DFT results

[r²SCAN] Ga4Ru2NiY [R-3m]: energy above hull = 92 meV/atom, cohesive energy = 4.55 eV/atom, states at Fermi level = 0.54 per eV per atom, unenhanced Sommerfeld coefficient = 10.24 mJ/(mol K²), density = 8.23 g/cm³
[r²SCAN] Zn3Pt2Sc3 [P-62m]: energy above hull = 67 meV/atom, cohesive energy = 4.28 eV/atom, states at Fermi level = 0.61 per eV per atom, unenhanced Sommerfeld coefficient = 11.44 mJ/(mol K²), density = 8.26 g/cm³, formation energy with spin-orbit coupling = -0.793 eV/atom
[r²SCAN] Nb14TaZr [Cmmm]: energy above hull = 26 meV/atom, cohesive energy = 6.46 eV/atom, states at Fermi level = 1.42 per eV per atom, unenhanced Sommerfeld coefficient = 53.8 mJ/(mol K²), density = 8.93 g/cm³, formation energy with spin-orbit coupling = 0.025 eV/atom
[r²SCAN] In5Au3Sc2 [Cmc21]: energy above hull = 71 meV/atom, cohesive energy = 3.51 eV/atom, states at Fermi level = 0.32 per eV per atom, unenhanced Sommerfeld coefficient = 7.5 mJ/(mol K²), density = 9.64 g/cm³, formation energy with spin-orbit coupling = -0.500 eV/atom
[r2SCAN+rVV10] NbU3Sb5 [P63/mcm]: energy above hull = 0.0 meV/atom, cohesive energy = 4.89 eV/atom, states at Fermi level = 0.60 per eV per atom, unenhanced Sommerfeld coefficient = 12.78 mJ/(mol K²), density = 10.37 g/cm³, formation energy with spin-orbit coupling = -0.583 eV/atom
[r²SCAN] AuPdBa6 [P-31c]: energy above hull = 3 meV/atom, cohesive energy = 2.86 eV/atom, states at Fermi level = 0.69 per eV per atom, unenhanced Sommerfeld coefficient = 12.96 mJ/(mol K²), density = 4.46 g/cm³, formation energy with spin-orbit coupling = -0.388 eV/atom
[r²SCAN] ZnY4Te [Pnma]: energy above hull = 44 meV/atom, cohesive energy = 4.00 eV/atom, states at Fermi level = 0.78 per eV per atom, unenhanced Sommerfeld coefficient = 11.04 mJ/(mol K²), density = 5.54 g/cm³, formation energy with spin-orbit coupling = -0.624 eV/atom
[r²SCAN] GaCr3C [Pm-3m]: energy above hull = 81 meV/atom, cohesive energy = 4.19 eV/atom, states at Fermi level = 0.41 per eV per atom, unenhanced Sommerfeld coefficient = 4.85 mJ/(mol K²), density = 6.40 g/cm³
[r²SCAN] Pu5Si3 [I4/mcm]: energy above hull = 0.0 meV/atom, cohesive energy = 4.37 eV/atom, states at Fermi level = 1.06 per eV per atom, unenhanced Sommerfeld coefficient = 20.00 mJ/(mol K²), density = 11.61 g/cm³, formation energy with spin-orbit coupling = -0.577 eV/atom; vs lab value: density 11.98 g/cm³ (tetragonal), formation enthalpy -416 kJ/mol, or -0.5389 eV/atom (polycrystal, 298 K, exchange reactions)
[r²SCAN] Ir4Sc3P4 [Immm]: energy above hull = 75 meV/atom, cohesive energy = 6.04 eV/atom, states at Fermi level = 0.32 per eV per atom, unenhanced Sommerfeld coefficient = 8.4 mJ/(mol K²), density = 10.27 g/cm³, formation energy with spin-orbit coupling = -1.100 eV/atom
[r2SCAN+rVV10] Ce3K3GeSe8 [R-3m]: energy above hull = 103 meV/atom, cohesive energy = 4.36 eV/atom, states at Fermi level = 0.99 per eV per atom, unenhanced Sommerfeld coefficient = 35.1 mJ/(mol K²), density = 4.42 g/cm³
[r²SCAN] GaPd6Sb [P4/mmm]: energy above hull = 26 meV/atom, cohesive energy = 4.19 eV/atom, states at Fermi level = 0.26 per eV per atom, unenhanced Sommerfeld coefficient = 4.96 mJ/(mol K²), density = 11.18 g/cm³, formation energy with spin-orbit coupling = -0.438 eV/atom
[r²SCAN] Sc4Ni2Ga5 [P2/m]: energy above hull = 109 meV/atom, cohesive energy = 4.19 eV/atom, states at Fermi level = 0.53 per eV per atom, unenhanced Sommerfeld coefficient = 13.6 mJ/(mol K²), density = 5.70 g/cm³
[r²SCAN] Ga5Pt3Si [C2/c]: energy above hull = 1 meV/atom, cohesive energy = 4.60 eV/atom, states at Fermi level = 0.37 per eV per atom, unenhanced Sommerfeld coefficient = 7.83 mJ/(mol K²), density = 10.37 g/cm³, formation energy with spin-orbit coupling = -0.600 eV/atom
[r2SCAN+rVV10] CoTeSe2 [P21/m]: energy above hull = 125 meV/atom, cohesive energy = 3.37 eV/atom, states at Fermi level = 0.48 per eV per atom, unenhanced Sommerfeld coefficient = 4.56 mJ/(mol K²), density = 6.29 g/cm³, formation energy with spin-orbit coupling = -0.150 eV/atom
[r2SCAN+rVV10] Bi4In4Ba3 [Immm]: energy above hull = 37 meV/atom, cohesive energy = 3.15 eV/atom, states at Fermi level = 0.25 per eV per atom, unenhanced Sommerfeld coefficient = 6.4 mJ/(mol K²), density = 7.35 g/cm³, formation energy with spin-orbit coupling = -0.641 eV/atom
[r²SCAN] Pd2SrSiAs [I4mm]: energy above hull = 87 meV/atom, cohesive energy = 4.35 eV/atom, states at Fermi level = 0.42 per eV per atom, unenhanced Sommerfeld coefficient = 4.90 mJ/(mol K²), density = 7.05 g/cm³
[r²SCAN] Ca3Au2In4 [C2/m]: energy above hull = 26 meV/atom, cohesive energy = 3.20 eV/atom, states at Fermi level = 0.41 per eV per atom, unenhanced Sommerfeld coefficient = 8.64 mJ/(mol K²), density = 7.11 g/cm³, formation energy with spin-orbit coupling = -0.691 eV/atom
[r²SCAN] Cu6ZrHf2 [P6/mmm]: energy above hull = 39 meV/atom, cohesive energy = 4.79 eV/atom, states at Fermi level = 0.40 per eV per atom, unenhanced Sommerfeld coefficient = 8.46 mJ/(mol K²), density = 10.28 g/cm³, formation energy with spin-orbit coupling = -0.144 eV/atom
[r²SCAN] Zn2Au6Ca [P6/mmm]: energy above hull = 100 meV/atom, cohesive energy = 3.15 eV/atom, states at Fermi level = 0.36 per eV per atom, unenhanced Sommerfeld coefficient = 7.56 mJ/(mol K²), density = 11.83 g/cm³, formation energy with spin-orbit coupling = -0.325 eV/atom
[r²SCAN] Rh2FeZr5 [Pbam]: energy above hull = 110 meV/atom, cohesive energy = 5.87 eV/atom, states at Fermi level = 0.68 per eV per atom, unenhanced Sommerfeld coefficient = 12.72 mJ/(mol K²), density = 7.74 g/cm³
[r²SCAN] ZnCu7 [Fm-3m]: energy above hull = 1 meV/atom, cohesive energy = 3.63 eV/atom, states at Fermi level = 0.30 per eV per atom, unenhanced Sommerfeld coefficient = 5.60 mJ/(mol K²), density = 9.07 g/cm³
[r²SCAN] SrAu2Ge2 [I4/mmm]: energy above hull = 0.0 meV/atom, cohesive energy = 3.79 eV/atom, states at Fermi level = 0.30 per eV per atom, unenhanced Sommerfeld coefficient = 3.55 mJ/(mol K²), density = 9.70 g/cm³, formation energy with spin-orbit coupling = -0.521 eV/atom; vs lab value: density 9.89 g/cm³ (ThCr2Si2 type, X-ray density, X-ray diffraction)
[r2SCAN+rVV10] MnEuBaS3 [Cmcm]: energy above hull = 50 meV/atom, cohesive energy = 4.88 eV/atom, states at Fermi level = 0.24 per eV per atom, unenhanced Sommerfeld coefficient = 3.36 mJ/(mol K²), density = 4.78 g/cm³
[r²SCAN] Y2FeRh2Ir2B4 [Fmmm]: energy above hull = 46 meV/atom, cohesive energy = 6.42 eV/atom, states at Fermi level = 0.18 per eV per atom, unenhanced Sommerfeld coefficient = 4.6 mJ/(mol K²), density = 10.02 g/cm³, formation energy with spin-orbit coupling = -0.702 eV/atom
[r²SCAN] AlPtCoMn [F-43m]: energy above hull = 0.0 meV/atom, cohesive energy = 5.02 eV/atom, states at Fermi level = 0.21 per eV per atom, unenhanced Sommerfeld coefficient = 2.00 mJ/(mol K²), density = 10.54 g/cm³, formation energy with spin-orbit coupling = -0.704 eV/atom
[r2SCAN+rVV10] SnU3Cs3S8 [R-3m]: energy above hull = 24 meV/atom, cohesive energy = 4.83 eV/atom, states at Fermi level = 0.27 per eV per atom, unenhanced Sommerfeld coefficient = 9.4 mJ/(mol K²), density = 5.25 g/cm³, formation energy with spin-orbit coupling = -1.591 eV/atom
[r2SCAN+rVV10] ZrU2K3S6 [C2/m]: energy above hull = 21 meV/atom, cohesive energy = 5.03 eV/atom, states at Fermi level = 0.33 per eV per atom, unenhanced Sommerfeld coefficient = 9.5 mJ/(mol K²), density = 4.84 g/cm³, formation energy with spin-orbit coupling = -1.752 eV/atom
[r²SCAN] C15 Laves phase V2Ta: energy above hull = 15 meV/atom, cohesive energy = 5.89 eV/atom, states at Fermi level = 1.72 per eV per atom, unenhanced Sommerfeld coefficient = 12.12 mJ/(mol K²), density = 10.5 g/cm³, formation energy with spin-orbit coupling = -0.129 eV/atom
[r²SCAN] Y2Pt6P [R-3m]: energy above hull = 0.0 meV/atom, cohesive energy = 6.18 eV/atom, states at Fermi level = 0.28 per eV per atom, unenhanced Sommerfeld coefficient = 5.94 mJ/(mol K²), density = 14.61 g/cm³, formation energy with spin-orbit coupling = -1.066 eV/atom
[r²SCAN] Rh4HfSi2 [Pnma]: energy above hull = 0.0 meV/atom, cohesive energy = 6.34 eV/atom, states at Fermi level = 0.43 per eV per atom, unenhanced Sommerfeld coefficient = 7.07 mJ/(mol K²), density = 10.86 g/cm³, formation energy with spin-orbit coupling = -0.988 eV/atom
[r²SCAN] Ba8ZnGe2 [C2/m]: energy above hull = 57 meV/atom, cohesive energy = 2.65 eV/atom, states at Fermi level = 0.36 per eV per atom, unenhanced Sommerfeld coefficient = 9.3 mJ/(mol K²), density = 4.58 g/cm³